Laboratory data

composition & method & unit-cell volume [Å³] \\
\hline
Rb2NiO2 (I4/mmm, 10 atoms per cell, diffraction structure determination) & experiment & 228.2 \\
Al2Pt (Fm-3m, Z = 4, polycrystal, Guinier powder XRD) & experiment & 208.2 \\
Ag2Se (P212121, Z = 4, diffraction) & experiment & 237.6 \\
Y3Pd20P6 (Fm-3m, Z = 4, polycrystal, powder X-ray diffraction) & experiment & 1782 \\
Gd5Si4 (Pnma, Z = 4, 298 K, diffraction) & experiment & 854.2 \\
Ba4Pb3O10 (I4/mmm, 34 atoms per cell, neutron powder diffraction) & experiment & 555.3 \\
CaMnSi (P4/nmm, Z = 2, powder, neutron diffraction at low temperature) & experiment & 123.9 \\
Be3Al2Si6O18 (beryl, P6/mcc, Z = 2) & experiment & 675.3 \\
FeSnRu2 (Fm-3m, Z = 4, diffraction) & experiment & 238.6 \\
CuH15C6N2Cl3O (Pnma, 112 atoms per cell, 298 K, diffraction) & experiment & 1129 \\
CeRu4Sb12 (Im-3, 34 atoms per cell, X-ray diffraction) & experiment & 795.5 \\
ZnSe (zincblende, F-43m, 8 atoms per cell, table headed low temperature) & experiment & 181.4 \\
NaH2C3SCl2O4 (P21/c, 52 atoms per cell, 153 K, diffraction) & experiment & 692.5 \\
CrGaFe2 (Fm-3m, 16 atoms per cell, diffraction) & experiment & 197.5 \\
V3Cd5P6O25 (C2/c, 156 atoms per cell, diffraction) & experiment & 1869 \\
ThMg2 (MgCu2 type, Fd-3m, 24 atoms per cell) & experiment & 625.7 \\
BaCuF4 (Cmc21, Z = 4, diffraction) & experiment & 347.2 \\
YN (Fm-3m, Z = 4, diffraction) & experiment & 117.2 \\
Co2Sn (P63/mmc, 6 atoms per cell, diffraction) & experiment & 75.74 \\
CuPN2 (I-42d, Z = 4, powder X-ray diffraction) & experiment & 154.4 \\
MnAs (hexagonal NiAs-type, P63/mmc, 4 atoms per cell, 300 K) & experiment & 68.3 \\
YbZn (Pm-3m, Z = 1, diffraction) & experiment & 47.79 \\
Cs2ThAs2O8 (I41/amd, 52 atoms per cell, 293 K, diffraction) & experiment & 998 \\
SO3 (Pna21, 48 atoms per cell, diffraction) & experiment & 688.3 \\
K (bcc, Im-3m, 2 atoms per cell, 293 K) & experiment & 151.7 \\
MgSO4 (Pnma, Z = 4, diffraction) & experiment & 272.4 \\
TbAl2Si2 (P-3m1, Z = 1, diffraction) & experiment & 100 \\
Na (α, P63/mmc, 2 atoms per cell) & experiment & 75.63 \\
NiB (Cmcm, 8 atoms per cell, diffraction) & experiment & 64.16 \\
Pu2Te4Cl2O11 (P-1, Z = 2, 100 K, diffraction) & experiment & 686.7 \\
Cd3As2 (low-temperature tetragonal, ordered defect antifluorite, I41/acd, Z = 32, single crystal, 100 K, single-crystal X-ray diffraction) & experiment & 4058 \\
Rb3V2Cl9 (P63/mmc, 28 atoms per cell) & experiment & 748.6 \\